First-principles data

When AcIrGaSn<sub>2</sub> (#63) is calculated with DFT-r2SCAN, the calculated band gap is 0.00 eV.
When cubic CaAuBi (temperature: 300, doping: 20) is calculated with DFT-r2SCAN, the conductivity mass with 10²⁰ electrons per cm³ at 300 K is 0.16 mₑ, the complexity factor with 10²⁰ electrons per cm³ at 300 K is 10.9, the conductivity mass with 10²⁰ holes per cm³ at 300 K is 0.31 mₑ and the complexity factor with 10²⁰ holes per cm³ at 300 K is 1.0.
We ran DFT (LDA) on Cu<sub>2</sub>InScO<sub>4</sub> (#10) (using the Cu<sub>2</sub>InAlO<sub>4</sub> cell parameters) (remark: doubtful) and found that its hole mass (harmonic mean over directions) is 0.955 m_e.
When NaCuTe (#129) is calculated with r2SCAN with spin-orbit coupling, the spin splitting at the valence edge in r2SCAN is 0.000 meV, the Rashba coefficient of the valence edge in r2SCAN is 0.00 eV Å, the spin splitting at the conduction edge in r2SCAN is 0.000 meV, the Rashba coefficient of the conduction edge in r2SCAN is 0.00 eV Å and the valley splitting of the valence edge in r2SCAN is 0.000 meV.
We ran DFT-r2SCAN on Ir2NiSi (Pnma) and found that its volume is 13.0 Å³ per atom.
When scheelite-type SmVO<sub>4</sub> is calculated with DFT-r2SCAN (remark: 4f moments left out), the magnetic moment is 0.00 μB per atom.
We ran DFT-PBEsol on ordered Sc<sub>0.5</sub>In<sub>0.5</sub>N (#115) (biaxial ε<sub>∥</sub> = +1%, (001) plane) and found that its strain normal to the (001) plane is -1.513 %.
We ran DFT-r2SCAN on FeAlF<sub>6</sub> (#148) and found that its formation energy is -3.23 eV per atom.
When HfPdGe (#216) is calculated with DFT-r2SCAN, the volume is 18.9 Å³ per atom.
When Rb<sub>4</sub>(N<sub>3</sub>)<sub>3</sub>I (#139) is calculated with DFT-HSE06, the calculated least direct gap is 5.27 eV.
When PaSbO<sub>4</sub> (#8) is calculated with DFT-r2SCAN, the volume is 13.8 Å³ per atom.
When Ba<sub>2</sub>AuP (#11) is calculated with DFT-r2SCAN, the density is 5.45 g/cm³ and the cohesive energy is 3.77 eV/atom.
When KBr (#221) is calculated with DFT-HSE06, the calculated least direct gap is 5.63 eV. When KBr (Fm-3m) is measured, the band gap is 7.4 eV.
When orthorhombic HCN (Imm2) is calculated with DFT-HSE06, the calculated band gap is 8.18 eV.
We ran r2SCAN+D4 on Hg3(SCN)2 (C2/m) and found that its density is 6.06 g/cm³ and its energy above competing phases is 343 meV/atom.
When ZnInGaTe4 (I-4) is calculated with r2SCAN+rVV10 with independent particles and r2SCAN+rVV10's gap, the electronic permittivity by independent particles is 9.55 and the spread of the onset of absorption between polarisations is 0.26 eV.